Computed values

compound, symmetry, case, theory, remark, result, measured
melt-quenched amorphous Hf0.86Zr0.14O1.83N0.12, -, -, r2SCAN+rVV10, a learned potential made the glass, density 8.951 g/cm³; Young's modulus 150.741 GPa; mean coordination of the cations 6.373; mean bond length 2.113 Å; formation energy -3.576 eV/atom, -
M-yttrium tantalate, No. 15, lithium interstitial, "r2SCAN, against HSE06's band edges", -, "defect's donor level, below the conduction-band bottom 0.92 eV; defect's deepest level, from the nearer band edge 0.92 eV", -
CaGeSeO6, No. 149, -, r²SCAN, -, electron mass (in the ab plane) 0.58 m_e; electron mass (along c) 0.74 m_e, -
"NiSi–Si(100) interface, with Li segregated at the interface", -, -, r2SCAN with HSE06 band edges, this method failed its lab check, electron barrier 0.46 eV; hole barrier 0.66 eV, -
GdAlH6, No. 166, -, r²SCAN, -, distance to the next valence band of its spin 0.00 eV, -
Ba2GeSb4S10, No. 135, at 300 K, r2SCAN+rVV10, -, cubic forces at classical thermal displacements percent of harmonic 18; four phonon percent of heat carrying phonons scattering 11; tunnelling percent of conductivity 39, -
C15H13NO3, No. 2, -, r2SCAN+rVV10, -, mean Bader basin volume (C) 9.6 Å³; mean Bader basin volume (H) 6.1 Å³; mean Bader basin volume (O) 15.6 Å³; mean Bader basin volume (N) 12.8 Å³, -
calcium zirconate, No. 148, -, r²SCAN, -, nearest neighbours (Zr–O) 2.05 Å; nearest neighbours (Ca–O) 2.32 Å, -
HfPd9Si2, No. 123, -, r²SCAN, -, formation energy -0.55 eV per atom, -
hafnium(IV) nitride, No. 166, -, r²SCAN, -, volume 12.0 Å³ per atom, Hf3N4 (I-43d): volume = 10.75 Å³/atom (diffraction)
Au2Al2SeS3, No. 1, -, r²SCAN, -, volume 19.7 Å³ per atom, -
melt-quenched amorphous N40Si30B15H15 (2.541 g/cm3), -, -, r2SCAN+rVV10, a learned potential made the glass; this method failed its lab check; its conductivities tend to be low, Allen-Feldman thermal conductivity (100 K) 0.410 W/(m K); Allen-Feldman thermal conductivity (150 K) 0.640 W/(m K); Allen-Feldman thermal conductivity (200 K) 0.816 W/(m K); Allen-Feldman thermal conductivity (250 K) 0.948 W/(m K); Allen-Feldman thermal conductivity (400 K) 1.19 W/(m K); Allen-Feldman thermal conductivity (500 K) 1.27 W/(m K), -
Nb2MoO8, No. 1, oxygen interstitial, HSE, -, transition level above valence band (+1/0) 2.02 eV; transition level below conduction band (+1/0) 1.27 eV; transition level above valence band (0/-2) 2.30 eV; transition level below conduction band (0/-2) 1.00 eV, -
PdPt4Cu4, No. 139, -, r²SCAN, -, shear modulus 65.5 GPa; Young's modulus 178 GPa; Poisson ratio 0.36; density 15.3 g/cm³; hydrostatic bulk modulus 211 GPa; universal anisotropy index 0.91, -
tetragonal STO, -, -, r2SCAN+U, -, volume 11.9 Å³ per atom, volume = 11.84 Å³/atom (diffraction)
BaSrSn2F12, R-3m, -, GGA-PBEsol, -, theoretical band gap 4.94 eV, -